antifluorite Na2O, at 7.5 GPa | PBEsol (remark: without LO-TO splitting) | top zone-centre optical mode 358 cm-1
GdCr2Si2C (P4/mmm) | r²SCAN | modulus of elasticity in shear 104 GPa | elastic modulus 254 GPa
PbLuCuSe2S (Cmcm) | DD-r²SCANH with spin-orbit coupling | bandgap difference (lowest direct − fundamental, DD-r2SCANH) 0.30 eV
MnBr2 (I-42d) | r²SCAN+U | effective mass of electrons 0.56 m₀
Fe3InN (Pm-3m) | r²SCAN | volume per atom 12.1 Å3/atom
Al2PSb (P-4m2), -0.75% uniaxial strain along [001] | PBEsol | hole effective mass (harmonic mean over directions) 0.236 m₀ | isotropic shear modulus μ (Hill approximation) 35.97 GPa | E_VRH 91.74 GPa | single-crystal elastic constant C11 123.8 GPa | single-crystal elastic constant C12 29.90 GPa
Sb4Te3Se3 (Cm) | r²SCAN with spin-orbit coupling | r2SCAN+SOC band gap 0.19 eV [observed: Sb2Se1.5Te1.5 (alloy): optical gap = 0.09 eV (optical properties)]
RbTaWO6 (Imma) | r²SCAN+rVV10 (remark: without LO-TO splitting) | top zone-centre optical mode 973 cm-1
Pr3Sc2Ga3O12 garnet | r²SCAN | ρ 5.80 g cm⁻³ | energy above the convex hull of competing phases -39 meV per atom
rock-salt BaTe, +1.5% uniaxial strain along [001] | PBEsol | lowest Γ-point phonon frequency excluding acoustic modes (imaginary reported as negative) 84.01 cm-1 | average lattice thermal conductivity at 300 K 7.035 W m⁻¹ K⁻¹ | lattice thermal conductivity perpendicular to the c axis at 300 K 7.597 W m⁻¹ K⁻¹ | phonon thermal conductivity along the c-axis at 300 K 5.910 W m⁻¹ K⁻¹ | average lattice thermal conductivity of the isotopically pure crystal at 300 K 7.216 W m⁻¹ K⁻¹
La2MgHfO6 (Fm-3m) | PBE | theoretical direct gap E_g^dir 2.98 eV
BaRh3Ga2 (P6/mmm) | isotropic Eliashberg theory in PBEsol | isotropic Eliashberg T_c 0.4 K
SbICl8 (Cm) | optB86b-vdW | magnetization M 0.00 μB per atom
Sr3Hg11Te2 (R-3m) | r²SCAN+rVV10 | plasma frequency maximized over polarization directions 5.01 eV | difference between the maximum and minimum plasma frequencies 4.48 eV
K3Cr4S8 (R3m) | r²SCAN | ΔE_f -1.18 eV per atom
C (Fd-3m), +0.8% uniaxial strain along [001] | PET-OMat-S (machine-learned potential) | volume per atom 5.7 Å3/atom [observed: unstrained C (Fd-3m): volume = 5.67 Å³/atom (323 K, diffraction)]
Sc2InAlO6 (R3), R3 order with 23% unlike pairs | LDA | ρ 5.026 g cm⁻³ | average nearest-neighbor distance 1.979 Å | a-axis lattice constant 5.168 Å | unit cell dimension c 28.08 Å
Fe2SnBr8 (C2/m) | r²SCAN+U+rVV10 | theoretical electronic band gap 1.30 eV
LaOCl (P4/nmm) | r²SCAN+D4 | theoretical electronic band gap 4.57 eV
SrPuO4 (C2/m) | r²SCAN | ΔE_f -2.95 eV per atom
zinc-blende SiGe (F-43m), (110) surface plane, 5.9 Å film, hydrogen-capped | optB88-vdW | conduction band minimum below the vacuum level 3.16 eV
SrAcAlGeO6 (F-43m) | HSE06 | theoretical electronic band gap 4.92 eV
TlAgSnTe2 (C2/m) | r²SCAN+rVV10 | ΔE_f -0.19 eV per atom
rutile GeO2 (P42/mnm), (101) surface, 4.8 Å film | HSE06@PBE | theoretical electronic band gap 5.36 eV [observed: bulk GeO2 (rutile, P42/mnm): band gap = 4.68 eV (10 K, optical absorption)]
CsCl-type RuAl, +4.5% shear strain between [110] and [001] | PBEsol | lowest Γ-point phonon frequency excluding acoustic modes (imaginary reported as negative) 291.3 cm-1 | electron-phonon coupling strength λ 0.378 | 300 K electron mean free path 8.490 nm
Bi2CdTcO6 (R3) | vdW-DF3-opt2 | ΔE_f -1.35 eV per atom
Mg(OH)F (Pnma) | a symmetry test for polarity (on r²SCAN+rVV10's structure) | intrinsic coercive electric field E_c 0.0 MV/cm
Cu2MnVS4 (Pm) | r²SCAN | ρ 4.51 g cm⁻³ | energy above the convex hull of competing phases 84 meV per atom | energy of cohesion 4.23 eV per atom | total density of states (TDOS) at E_F 0.14 per eV per atom
FeB-type LaSi (Pnma) | PBEsol | ρ 5.601 g cm⁻³ | average nearest-neighbor distance 2.801 Å | a-axis lattice constant 8.352 Å | lattice parameter b 3.961 Å | unit cell dimension c 5.987 Å | average distance from the La site to its 7 nearest neighbors 3.168 Å [observed: density = 5.386 g/cm³ (orthorhombic, X-ray density), a = 8.392, b = 3.999, c = 6.062 Å (X-ray diffraction, on the paper's own axes)]
Rb2PtBr4 (P4/mmm) | rev-vdW-DF2 | ΔE_f -1.14 eV per atom
Nb (Im-3m), +0.75% biaxial strain in the (001) plane | PBEsol | volume per atom 17.7 Å3/atom [observed: unstrained Nb (Im-3m): volume = 17.98 Å³/atom (diffraction)]
Pr2CuScO6 (P2_1/c) | r²SCAN (remark: 4f moments left out) | magnetization M 0.00 μB per atom